First-principles data

crystal, symmetry, system, functional, remark, calculated band gap E_g [eV], measured
BaSm2PtO5, P4/mbm, -, HSE06, 4f levels left out, 3.89, -
SrVO3, I4/mcm, -, GW (G0W0@HSE06), -, 1.35, -
HgZn3STe3, R3m, at the lattice parameters of HgCd3STe3, HISS, -, 0.67, -
CeRu4P12, Im-3, r²SCAN-relaxed geometry, PBEsol with Hubbard-I f levels, -, 0.00, "optical gap = 0.2 eV (filled skutterudite, optical)"
Rb2AgAuC4, Pmmm, 1 + 1 superlattice, AK13, -, 3.33, -
Ca2Zn4S5Se, P3m1, -, evGW0@r2SCAN, -, 2.93, -
Y4Ag3Zn, P4/mmm, -, HSE06, -, 0.00, -
MgMn2O8, P-3m1, -, HSEsol, -, 2.80, -
BaZn2O3, Cmc2_1, -, DD-RSH-CAM with spin-orbit coupling, -, 5.06, -
Ni3CrS4, P-43m, -, r2SCAN, -, 0.00, -
ZrMn2Ru3, P-3m1, -, r2SCAN, -, 0.00, -
Fe10O11, P-1, -, HSE06, -, 1.69, -
RbCaTiBr6, C2/c, -, HSE06, -, 2.68, -
CuHgF3, P-1, -, HSE06, -, 3.54, -
Si5GeSn4, I-4m2, pressure: 4 GPa, PBEsol, -, 0.16, -
LaIrPtP2, P4/nmm, -, HSE06, -, 0.00, -
ScInS3, Cmc2_1, -, r2SCAN+rVV10, -, 1.98, -
kesterite Cu2CdGeS4, -, -, HSE06, -, 1.76, "Cu2CdGeS4 (Pmn21): band gap = 2.04 eV (powder, external quantum efficiency edge)"
Ta2RhNi8, C2/m, -, HSE06, -, 0.00, -
alpha-ThSi2-type LaGe2, -, +1.5% strain applied along the [001] axis, HSE06, -, 0.00, "unstrained LaGe2 (ThSi2 type (tI12), I41/amd): band gap = 0 eV (a metal, no gap)"
TlScTe2, R-3m, -, HSE06, -, 0.51, -
SrAg2SnSe2S2, C2, -, HSE06, -, 0.86, -
Ag6MnCl12, R-3, -, HSE06, -, 0.00, -
LiNbO3-type MgSiO3, -, pressure: 3 GPa, M06, -, 8.66, "MgSiO3 (enstatite, Pbca) at ambient pressure: band gap = 8.8 eV (300 K, normal-incidence specular reflectance)"
RuBi4, P4/nbm, -, r2SCAN+rVV10, -, 0.00, -
K3NdSm2S6, C2/m, -, HSE06, 4f levels left out, 3.14, -
SrPbO2, C2/c, -, r2SCAN0, -, 3.24, -
TlNbO3, R3m, -, G0W0 with spin-orbit coupling, -, 2.62, -
ZnAs2(001) surface, P4_32_12, 9.7 Å thick film, HSE06, -, 1.77, bulk ZnAs2 (P21/c): band gap = 0.92 eV
Ca5Pt2Sn5, C2/m, -, r2SCAN, -, 0.00, -
Ca2CdUS6, R3, -, HSE06, -, 2.20, -
In2AlN2As, P3m1, at the lattice parameters of In2AlN2P, HSE06, -, 0.00, -